{"formula": "layered perovskite strontium pyroniobate", "sg": "Cmc2_1", "xc": "HSE06", "ε∞": 4.10, "RI": 2.03, "birefringence": 0.104, "reflectance in the transparent region below the gap": 0.115, "high-frequency polarizability α∞ [Å³ per formula unit]": 18.5, "observed": "refractive index = 2.06 (at 589 nm, least principal value)"}
{"formula": "CaNiPtO4", "sg": "Imma", "xc": "HSE06", "ε∞": 4.44, "RI": 2.11, "birefringence": 0.349, "reflectance in the transparent region below the gap": 0.127, "high-frequency polarizability α∞ [Å³ per formula unit]": 11.1}
{"formula": "AgRuO3", "sg": "R-3c", "xc": "HSE06", "ε∞": 8.96, "RI": 2.99, "birefringence": 0.691, "reflectance in the transparent region below the gap": 0.249, "high-frequency polarizability α∞ [Å³ per formula unit]": 11.0}
{"formula": "SrBON", "sg": "P2_1/c", "xc": "HSE06", "ε∞": 3.40, "RI": 1.84, "birefringence": 0.125, "reflectance in the transparent region below the gap": 0.088, "high-frequency polarizability α∞ [Å³ per formula unit]": 5.42}
{"formula": "K2OsBr6", "sg": "I4/mmm", "xc": "HSE06", "ε∞": 3.94, "RI": 1.99, "birefringence": 0.090, "reflectance in the transparent region below the gap": 0.109, "high-frequency polarizability α∞ [Å³ per formula unit]": 31.7}
{"formula": "double perovskite Ca2CrSbO6", "xc": "r2SCAN+U and HSE06", "ε∞": 4.00, "ionic dielectric constant": 10.1, "RI": 2.00, "birefringence": 0.008, "reflectance in the transparent region below the gap": 0.111, "high-frequency polarizability α∞ [Å³ per formula unit]": 13.7}
{"formula": "Ca2HfTiO6", "sg": "P2_1/c", "xc": "r2SCAN", "ε∞": 4.76, "ionic dielectric constant": 45.0, "RI": 2.18, "birefringence": 0.017, "reflectance in the transparent region below the gap": 0.138, "high-frequency polarizability α∞ [Å³ per formula unit]": 15.8}
{"formula": "α-cesium chloride", "sg": "Pm-3m", "xc": "HSE06", "ε∞": 2.74, "RI": 1.66, "birefringence": 0.000, "reflectance in the transparent region below the gap": 0.061, "high-frequency polarizability α∞ [Å³ per formula unit]": 5.98, "observed": "electronic permittivity = 2.63 (290 K), refractive index = 1.642 (8-coordinated Cs, at 589 nm)"}
{"formula": "Lu4Zr3O12", "sg": "P1", "xc": "r2SCAN", "ε∞": 4.33, "ionic dielectric constant": 16.7, "RI": 2.08, "birefringence": 0.048, "reflectance in the transparent region below the gap": 0.123, "high-frequency polarizability α∞ [Å³ per formula unit]": 30.2}
{"formula": "InGa2MoO6", "sg": "C2/c", "xc": "HSE06", "ε∞": 3.97, "RI": 1.99, "birefringence": 0.109, "reflectance in the transparent region below the gap": 0.110, "high-frequency polarizability α∞ [Å³ per formula unit]": 14.4}
{"formula": "CuVF6", "sg": "P-1", "xc": "r2SCAN and HSE06", "ε∞": 2.62, "ionic dielectric constant": 4.66, "RI": 1.62, "birefringence": 0.052, "reflectance in the transparent region below the gap": 0.056, "high-frequency polarizability α∞ [Å³ per formula unit]": 8.11}
{"formula": "Ag2CdSiTeSe3", "sg": "Cm", "xc": "HSE06", "ε∞": 7.03, "RI": 2.65, "birefringence": 0.076, "reflectance in the transparent region below the gap": 0.205, "high-frequency polarizability α∞ [Å³ per formula unit]": 33.8}
{"formula": "cubic barium stannate", "sg": "Pm-3m", "xc": "r2SCAN0", "ε∞": 3.85, "observed": "electronic permittivity = 4.3 (cubic perovskite, single crystal, 300 K, spectroscopic ellipsometry)"}
{"formula": "monoclinic sodium manganese dioxide", "xc": "HSE06", "ε∞": 3.88, "RI": 1.97, "birefringence": 0.524, "reflectance in the transparent region below the gap": 0.106, "high-frequency polarizability α∞ [Å³ per formula unit]": 5.04}
{"formula": "Tl4PbI6", "sg": "Pbam", "xc": "HSE06", "ε∞": 6.07, "RI": 2.46, "birefringence": 0.008, "reflectance in the transparent region below the gap": 0.178, "high-frequency polarizability α∞ [Å³ per formula unit]": 64.1}
{"formula": "CaLa2HfO6", "sg": "R3", "xc": "r2SCAN", "ε∞": 4.16, "ionic dielectric constant": 16.9, "RI": 2.04, "birefringence": 0.064, "reflectance in the transparent region below the gap": 0.117, "high-frequency polarizability α∞ [Å³ per formula unit]": 18.2}
{"formula": "Ge2SiS6", "sg": "Ibam", "xc": "r2SCAN", "remark": "has imaginary modes", "ε∞": 5.29, "RI": 2.30, "birefringence": 0.072, "reflectance in the transparent region below the gap": 0.155, "high-frequency polarizability α∞ [Å³ per formula unit]": 30.4, "ωLO,max [cm⁻¹]": 613}
{"formula": "InAl2N3", "sg": "Cc", "xc": "r2SCAN", "ε∞": 5.11, "ionic dielectric constant": 4.26, "RI": 2.26, "birefringence": 0.027, "reflectance in the transparent region below the gap": 0.150, "high-frequency polarizability α∞ [Å³ per formula unit]": 9.87}
{"formula": "InPSe3S", "sg": "P1", "xc": "HSE06", "ε∞": 5.99, "RI": 2.45, "birefringence": 0.102, "reflectance in the transparent region below the gap": 0.176, "high-frequency polarizability α∞ [Å³ per formula unit]": 24.0}
{"formula": "MgBe2Se3", "sg": "Cc", "xc": "r2SCAN", "ε∞": 5.15, "ionic dielectric constant": 2.57, "RI": 2.27, "birefringence": 0.007, "reflectance in the transparent region below the gap": 0.151, "high-frequency polarizability α∞ [Å³ per formula unit]": 16.6}
{"formula": "Fe4Ti2O9", "sg": "Cc", "xc": "HSE06, on the structure from r2SCAN+U", "ε∞": 6.02}
{"formula": "tantalum pentoxide", "sg": "Pmma", "xc": "HSE06", "ε∞": 4.92, "RI": 2.22, "birefringence": 0.337, "reflectance in the transparent region below the gap": 0.143, "high-frequency polarizability α∞ [Å³ per formula unit]": 11.8, "observed": "Ta2O5 (phase not stated): electronic permittivity = 4.8, refractive index = 2.24 (single crystal, at 514.5 nm)"}
{"formula": "spodiosite-type Ca2(AsO4)Cl", "xc": "HSE06", "ε∞": 2.91, "RI": 1.71, "birefringence": 0.022, "reflectance in the transparent region below the gap": 0.068, "high-frequency polarizability α∞ [Å³ per formula unit]": 11.5}
{"formula": "SrMgCo(PO4)2", "sg": "P-1", "xc": "r2SCAN+U and HSE06", "ε∞": 2.81, "ionic dielectric constant": 5.74, "RI": 1.68, "birefringence": 0.035, "reflectance in the transparent region below the gap": 0.064, "high-frequency polarizability α∞ [Å³ per formula unit]": 13.8}
{"formula": "sodium chloride", "xc": "r2SCAN", "ε∞": 2.41, "ionic dielectric constant": 3.08, "RI": 1.55, "birefringence": 0.000, "reflectance in the transparent region below the gap": 0.047, "high-frequency polarizability α∞ [Å³ per formula unit]": 3.37, "observed": "electronic permittivity = 2.25 (cubic), refractive index = 1.54 (rock salt, at 2000 nm)"}
{"formula": "lanthanum zirconate", "sg": "C2/m", "xc": "r2SCAN", "ε∞": 3.60, "ionic dielectric constant": 8.35, "RI": 1.90, "birefringence": 0.060, "reflectance in the transparent region below the gap": 0.096, "high-frequency polarizability α∞ [Å³ per formula unit]": 22.2}
{"formula": "soddyite (U2SiO8·2H2O)", "xc": "HSE06", "ε∞": 2.83, "RI": 1.68, "birefringence": 0.063, "reflectance in the transparent region below the gap": 0.065, "high-frequency polarizability α∞ [Å³ per formula unit]": 19.6}
{"formula": "V4Co5As5", "sg": "I-4", "xc": "r2SCAN", "ε∞": 22.8, "ionic dielectric constant": 10.7, "RI": 4.77, "birefringence": 0.018, "reflectance in the transparent region below the gap": 0.427, "high-frequency polarizability α∞ [Å³ per formula unit]": 42.0}
{"formula": "TeSe2", "sg": "R-3m", "xc": "HSE06", "ε∞": 19.1, "RI": 4.37, "birefringence": 1.717, "reflectance in the transparent region below the gap": 0.394, "high-frequency polarizability α∞ [Å³ per formula unit]": 17.2}
{"formula": "MnNbO3F", "sg": "P2_1/m", "xc": "HSE06", "ε∞": 3.76, "RI": 1.94, "birefringence": 0.138, "reflectance in the transparent region below the gap": 0.102, "high-frequency polarizability α∞ [Å³ per formula unit]": 8.85}
{"formula": "half-Heusler YNiBi", "xc": "r2SCAN", "ε∞": 19.6, "ionic dielectric constant": 2.86, "RI": 4.43, "birefringence": 0.000, "reflectance in the transparent region below the gap": 0.399, "high-frequency polarizability α∞ [Å³ per formula unit]": 13.8}
{"formula": "Ca3SiO4Br2", "sg": "P-1", "xc": "HSE06", "ε∞": 3.05, "RI": 1.75, "birefringence": 0.027, "reflectance in the transparent region below the gap": 0.074, "high-frequency polarizability α∞ [Å³ per formula unit]": 17.3}